orthorhombic LuNiCd7 [No. 63] by PBEsol, quasi-harmonic to first order, at constant pressure, with the electrons' part, if any => isobaric heat capacity C_p at 300 K (PBEsol) 233.1 J/(mol K)
cubic Li2AuGa [No. 216] by GGA-PBEsol => min. optical phonon freq. at Γ (imag. as negative) 134.1 cm-1, α_V/3 (300 K) 21.18 ×10⁻⁶ K⁻¹, macroscopic Grüneisen parameter at 300 K 1.734, heat capacity at constant pressure (300 K) 92.60 J/(mol K), entropy at 298.15 K 124.28 J/(mol K)
cubic Ni3In [No. 221], double counting: fixed, kelvin: 600 by PBEsol+DMFT at 600 K with a fixed double counting, paramagnetic => DMFT bandgap E_g in the PM phase 0.0 eV, m*/m_band (DMFT) 1.8, DMFT electronic specific heat coefficient per formula unit 24.8 mJ/(mol K²), largest persistent on-site moment along one axis in the paramagnetic DMFT solution 0.2 μ_B, maximum instantaneous local moment along a single axis (DMFT) 1.00 μ_B [measured: Ni3In (P63/mmc): band gap 0 eV (a metal, no gap), Sommerfeld coefficient 51.6 mJ/(mol K²) (with the phonons' share taken from Ni₃Sn, at a low temperature, from the heat capacity, on a sintered polycrystal)]
Nb2C [P-3m1] by PET-OMAD, quasi-harmonic to first order, at constant pressure (on a structure that the potential relaxed and DFT didn't) => constant-pressure heat capacity at 300 K from a machine-learning potential 59.7 J/(mol K) [measured: Nb2C (β): heat capacity 63.6 J/(mol K) (298.15 K, low-temperature calorimetry)]
rhombohedral ScPt [No. 166] by GGA-PBEsol => α_V/3 (300 K) 13.45 ×10⁻⁶ K⁻¹, macroscopic Grüneisen parameter at 300 K 2.637, heat capacity at constant pressure (300 K) 50.08 J/(mol K), entropy at 298.15 K 86.22 J/(mol K)
cubic TmAl2 [No. 227] by PET-OMat corrected by r²SCAN, by thermodynamic integration => ΔH_fus (DFT-corrected potential) 101.4 kJ/mol, relative volume change upon melting from a DFT-corrected interatomic potential 12.2 %, temperature of fusion (T_fus) 1915 K
L21 Ni2ZrAl by PBEsol, quasi-harmonic to first order, at constant pressure => isobaric heat capacity C_p at 300 K (PBEsol) 97.2 J/(mol K)
trigonal Li2NiO2 [No. 164] by a learned potential, quasi-harmonic to first order, at constant pressure, on a structure that the potential relaxed and DFT didn't => constant-pressure heat capacity at 300 K from a machine-learning potential 92.0 J/(mol K)